Calculated properties

When Sr2AgPuO6 (C2/m) is calculated with r2SCAN+U, the V/N is 15 Å³/atom.
When ordered In0.5Sc0.5N (Pmc21) is calculated with r2SCAN, the V/N is 15 Å³/atom.
We ran r2SCAN on Fe4RuSi5 (P4/mmm) and found that its V/N is 11 Å³/atom.
When C4H5BrN2O (P-1) is calculated with r2SCAN+rVV10, the V/N is 11 Å³/atom. As measured, it has a volume of 11.53 Å³/atom (293 K, diffraction).
When ordered MnFe2Sn0.5Si0.5 (P4/nmm) (superlattice with 2/2 periodicity) is calculated with PBEsol, the V/N is 12 Å³/atom.
We ran PBEsol on Mg2AgAlTe4 (I-42m) and found that its V/N is 32 Å³/atom.
When CrSO4·5H2O (P-1) is calculated with r2SCAN+U+rVV10, the V/N is 9 Å³/atom.
When In3AsSe2S (Pmn21) is calculated with r2SCAN+rVV10, the V/N is 28 Å³/atom.
When Cu3Au2Zn2 (C2/m) is calculated with r2SCAN, the V/N is 14 Å³/atom.
When BaAg2RhCl8 (P-1) is calculated with r2SCAN+rVV10, the V/N is 24 Å³/atom.
When pyrochlore thulium stannate is calculated with r2SCAN, the V/N is 12 Å³/atom.
When AuAlSiSe4 (I-4) is calculated with PBEsol, the V/N is 23 Å³/atom.
When Ag9Cu (P4/mmm) is calculated with EAM (force field), the V/N is 17 Å³/atom.
We ran r2SCAN on NaZn2(HPO4)(PO4) (P-1) and found that its V/N is 13 Å³/atom. Measurements on it find a volume of 12.90 Å³/atom (297 K, diffraction).
We ran HSE06 on Ba2Ni2O5 (R-3m) and found that its V/N is 16 Å³/atom.
When Ru2Co3Ni (Pm) is calculated with r2SCAN, the V/N is 12 Å³/atom.
We ran r2SCAN on LaTcSiN (P4/nmm) and found that its V/N is 17 Å³/atom.
When Cs6AgAuO2 (P-6m2) is calculated with HSE06, the V/N is 42 Å³/atom.
We ran HSE06 on Hf2MoSiC4 (P3m1) (+1.5% strain applied along the [1-100] axis) and found that its V/N is 14 Å³/atom.
We ran r2SCAN+rVV10 on C6H4Cl2N2O2 (P21/c) and found that its V/N is 12 Å³/atom.
When Pd6CuAu2Zn3 (Cmmm) (5 GPa) is calculated with vdW-DF2, the V/N is 16 Å³/atom.
When platinum(II,IV) oxide (Pm-3n) (-1.5% strain applied along the [001] axis) is calculated with SG4, the V/N is 12 Å³/atom.
When Ni3GeS2 (P63/mmc) is calculated with BEEF-vdW, the V/N is 16 Å³/atom.
When Pb2Sc4N3 (P-3m1) is calculated with r2SCAN, the V/N is 17 Å³/atom.